DFT results

Task: estimate the DFT (PBEsol) result for ordered Ag2AuTa0.5Nb0.5S4 (space group P-4m2, #115) ((001) plane strained biaxially by -2%).
Answer: calculated bandgap 1.21 eV

Q: What does HSE06 hybrid DFT give for V4AlC2P (space group P-6m2, #187)?
A: The calculated bandgap is 0.00 eV.

Task: estimate the r²SCAN+rVV10 result for Cd8SbAsP2I4 (space group P1).
Answer: calculated bandgap 1.31 eV

Q: What does HISS give for the (110) V4MoMn5 surface (space group P4/mmm, #123) (8.1 Å thick layer)?
A: The calculated bandgap is 0.00 eV.

Task: estimate the GW (G0W0 from r²SCAN) result for orthorhombic Bi2Se3.
Answer: calculated bandgap 1.57 eV
Experimentally, Bi2Se3 (tetradymite, R-3m) has a band gap of 0.27 eV (298 K).

Task: estimate the HSE06 hybrid DFT result for Th(SO4)2·9H2O (space group P21/m, #11).
Answer: calculated bandgap 7.46 eV

Q: What does HSE06 hybrid DFT give for RbHgAsCl6 (space group P312)?
A: The calculated bandgap is 3.78 eV.

Task: estimate the HSE06 hybrid DFT result for Pb2SnSe3 (space group P-3m1, #164).
Answer: calculated bandgap 0.46 eV
Experiment gives Pb2SnSe3 (alloy, Fm-3m) a band gap of 0.1 eV (film, doped, 2 K, infrared Landau-level magneto-spectroscopy).